Task: estimate the r²SCAN result for orthorhombic Pd6V2Zn (Fmmm).
Answer: energy above hull 99 meV/atom, cohesive energy 4.21 eV/atom, states at Fermi level 0.70 per eV per atom, unenhanced Sommerfeld coefficient 14.94 mJ/(mol K²) and density 10.17 g/cm³

Q: What does r²SCAN give for Ti8CoAg3 (P4/mmm)?
A: The energy above hull is 0.0 meV/atom, the cohesive energy is 4.33 eV/atom, the states at Fermi level is 0.53 per eV per atom, the unenhanced Sommerfeld coefficient is 15.0 mJ/(mol K²) and the density is 6.45 g/cm³.

Task: estimate the r²SCAN result for monoclinic CP2Pu2Ru2 (C2/m).
Answer: energy above hull 0.0 meV/atom, cohesive energy 5.69 eV/atom, states at Fermi level 0.61 per eV per atom, unenhanced Sommerfeld coefficient 10.01 mJ/(mol K²), density 10.74 g/cm³ and formation energy with spin-orbit coupling -0.896 eV/atom

Task: estimate the r²SCAN result for orthorhombic BiClMnS2 (Pnma).
Answer: isochoric heat capacity (50 K) 41.5 J/(mol K), isochoric heat capacity (100 K) 80.5 J/(mol K), isochoric heat capacity (200 K) 109.5 J/(mol K), isochoric heat capacity (298 K) 117.0 J/(mol K), isochoric heat capacity (600 K) 123.0 J/(mol K) and isochoric heat capacity (1000 K) 124.0 J/(mol K)

Q: What does harmonic phonons (r2SCAN, with PBEsol+U's Born charges) give for Mn3PaO6 (P1)?
A: The ratio of the lowest phonon gap's upper edge to its lower (1 if there is no gap) by r2SCAN is 1.08, the zero-point energy by r2SCAN is 57.0 meV per atom, the vibrational entropy at 298 K by r2SCAN is 220 J/(mol K) and the harmonic heat capacity at 298 K by r2SCAN is 203 J/(mol K).

Q: What does PBEsol+DMFT give for monoclinic CoPt2 (C2/m)?
A: The electronic heat capacity coefficient γ is 41.34 mJ/(mol K²).

Task: estimate the PBEsol+DMFT result for VPd3 (Pm-3m).
Answer: electronic heat capacity coefficient γ 74.08 mJ/(mol K²)

Task: estimate the r²SCAN result for LaCe2AcN4 (P2/m).
Answer: energy above hull 18 meV/atom, cohesive energy 5.86 eV/atom, states at Fermi level 0.59 per eV per atom, unenhanced Sommerfeld coefficient 11.04 mJ/(mol K²), density 8.15 g/cm³ and formation energy with spin-orbit coupling -1.543 eV/atom

Q: What does r2SCAN+U give for orthorhombic ClF6Pu2 (Immm)?
A: The energy above hull is 25 meV/atom, the states at Fermi level is 0.67 per eV per atom, the unenhanced Sommerfeld coefficient is 14.13 mJ/(mol K²), the density is 7.68 g/cm³ and the states at Fermi level with spin-orbit coupling is 0.71 per eV per atom.

Q: What does PBEsol+DMFT give for orthorhombic NSc2Ti (Immm) (in the unit cell of Sc2ZrN)?
A: The electronic heat capacity coefficient γ is 11.408 mJ/(mol K²).

Q: What does r²SCAN give for cubic CdLa4Ru (F-43m)?
A: The energy above hull is 0.0 meV/atom, the cohesive energy is 4.18 eV/atom, the states at Fermi level is 0.98 per eV per atom, the unenhanced Sommerfeld coefficient is 13.86 mJ/(mol K²) and the density is 7.12 g/cm³.

Task: estimate the r²SCAN result for orthorhombic Ca5Sn2 (Cccm).
Answer: energy above hull 50 meV/atom, cohesive energy 3.03 eV/atom, states at Fermi level 0.17 per eV per atom, unenhanced Sommerfeld coefficient 2.87 mJ/(mol K²), density 3.19 g/cm³ and formation energy with spin-orbit coupling -0.607 eV/atom

Q: What does r²SCAN give for tetragonal AlGa2Sc5 (I4/mcm)?
A: The energy above hull is 33 meV/atom, the cohesive energy is 4.19 eV/atom, the states at Fermi level is 0.74 per eV per atom, the unenhanced Sommerfeld coefficient is 14.00 mJ/(mol K²) and the density is 3.82 g/cm³.

Task: estimate the r2SCAN+rVV10 result for rhombohedral BaLaTe2 (R-3m).
Answer: energy above hull 28 meV/atom, cohesive energy 4.82 eV/atom, states at Fermi level 0.51 per eV per atom, unenhanced Sommerfeld coefficient 4.76 mJ/(mol K²), density 5.86 g/cm³ and formation energy with spin-orbit coupling -1.944 eV/atom

Q: What does PBEsol+DMFT give for a (001)-oriented film of ScSiTi (slab thickness of about 7 Å, surface indexed in the ordered cell)?
A: The electronic heat capacity coefficient γ is 7.629 mJ/(mol K²).

Q: What does PBEsol+DMFT give for Mo (biaxially strained by +1.6% in the (111) plane)?
A: The electronic heat capacity coefficient γ is 1.566 mJ/(mol K²).
Measurements on unstrained Mo (Im-3m) find a Sommerfeld coefficient of 1.83 mJ/(mol K²) (natural isotopic composition).

Task: estimate the r²SCAN result for tetragonal CCoMgRh2 (P4/mmm).
Answer: energy above hull 38 meV/atom, cohesive energy 5.18 eV/atom, states at Fermi level 0.38 per eV per atom, unenhanced Sommerfeld coefficient 4.45 mJ/(mol K²) and density 8.06 g/cm³

Task: estimate the r²SCAN result for tetragonal GeLa2P3Pt4 (P-4m2).
Answer: energy above hull 93 meV/atom, cohesive energy 5.55 eV/atom, states at Fermi level 0.35 per eV per atom, unenhanced Sommerfeld coefficient 8.2 mJ/(mol K²), density 11.08 g/cm³ and formation energy with spin-orbit coupling -1.076 eV/atom

Q: What does r2SCAN+U give for tetragonal CuMg6O8Zn (P4/mmm)?
A: The energy above hull is 35 meV/atom, the states at Fermi level is 0.04 per eV per atom, the unenhanced Sommerfeld coefficient is 1.6 mJ/(mol K²) and the density is 4.47 g/cm³.

Q: What does r2SCAN, harmonic, at constant volume give for cubic Fe2NSiV3 (Fd-3m)?
A: The harmonic heat capacity at 298 K by r2SCAN is 144.9 J/(mol K).

Q: What does r²SCAN give for orthorhombic Ca3Ni2Sn2 (Pbcm)?
A: The energy above hull is 11 meV/atom, the cohesive energy is 3.69 eV/atom, the states at Fermi level is 0.42 per eV per atom, the unenhanced Sommerfeld coefficient is 6.86 mJ/(mol K²), the density is 4.84 g/cm³ and the formation energy with spin-orbit coupling is -0.533 eV/atom.

Q: What does r²SCAN give for Ruddlesden-Popper MoO4Sr2?
A: The energy above hull is 0.0 meV/atom, the cohesive energy is 5.69 eV/atom, the states at Fermi level is 0.14 per eV per atom, the unenhanced Sommerfeld coefficient is 2.24 mJ/(mol K²) and the density is 5.61 g/cm³.
In experiments on it, the Sommerfeld coefficient is 11.97 mJ/(mol K²) (below 10 K, by heat-pulse calorimetry, on a polycrystal).

Task: estimate the r²SCAN result for Au6GaAl3 (P21/m).
Answer: energy above hull 51 meV/atom, cohesive energy 3.69 eV/atom, states at Fermi level 0.23 per eV per atom, unenhanced Sommerfeld coefficient 5.5 mJ/(mol K²), density 12.73 g/cm³ and formation energy with spin-orbit coupling -0.290 eV/atom

Q: What does r²SCAN give for tetragonal Cd2In2IrLi2Pt (P-4m2)?
A: The energy above hull is 7 meV/atom, the cohesive energy is 3.30 eV/atom, the states at Fermi level is 0.32 per eV per atom, the unenhanced Sommerfeld coefficient is 5.92 mJ/(mol K²), the density is 10.42 g/cm³ and the formation energy with spin-orbit coupling is -0.420 eV/atom.

Q: What does PBEsol+DMFT give for monoclinic CoCu5 (P2/m) (in the unit cell of AlCu5)?
A: The electronic heat capacity coefficient γ is 72.48 mJ/(mol K²).

Q: What does r2SCAN+rVV10 give for rhombohedral SnTeY2 (R-3m)?
A: The energy above hull is 12 meV/atom, the cohesive energy is 4.95 eV/atom, the states at Fermi level is 0.16 per eV per atom, the unenhanced Sommerfeld coefficient is 1.52 mJ/(mol K²), the density is 5.90 g/cm³ and the formation energy with spin-orbit coupling is -1.287 eV/atom.

Task: estimate the r²SCAN result for La3MgNi3 (Cmcm).
Answer: energy above hull 45 meV/atom, cohesive energy 4.13 eV/atom, states at Fermi level 0.83 per eV per atom, unenhanced Sommerfeld coefficient 13.72 mJ/(mol K²) and density 6.58 g/cm³

Task: estimate the r²SCAN result for Ba7Al3N2 (P2/m).
Answer: energy above hull 260 meV/atom, cohesive energy 3.21 eV/atom, states at Fermi level 0.37 per eV per atom, unenhanced Sommerfeld coefficient 10.3 mJ/(mol K²) and density 4.33 g/cm³

Task: estimate the PBEsol+DMFT result for ZrHfNbN3 (P3m1).
Answer: electronic heat capacity coefficient γ 5.028 mJ/(mol K²)

Q: What does r2SCAN+rVV10 give for tetragonal Mg4MnSe5 (I-4)?
A: The isochoric heat capacity (50 K) is 74 J/(mol K), the isochoric heat capacity (100 K) is 145 J/(mol K), the isochoric heat capacity (200 K) is 210 J/(mol K), the isochoric heat capacity (298 K) is 230 J/(mol K), the isochoric heat capacity (600 K) is 244 J/(mol K) and the isochoric heat capacity (1000 K) is 248 J/(mol K).

Q: What does a learned potential, harmonic, at constant volume, without any electrons' part, on a structure that the potential relaxed and DFT didn't give for hexagonal C3Hf4Sn (P63/mmc) (element: Hf)?
A: The harmonic heat capacity at 298 K by a learned potential is 160.0 J/(mol K).

Task: estimate the PBEsol+DMFT result for trigonal MgO6Rh2 (P-31m).
Answer: electronic heat capacity coefficient γ 23.094 mJ/(mol K²)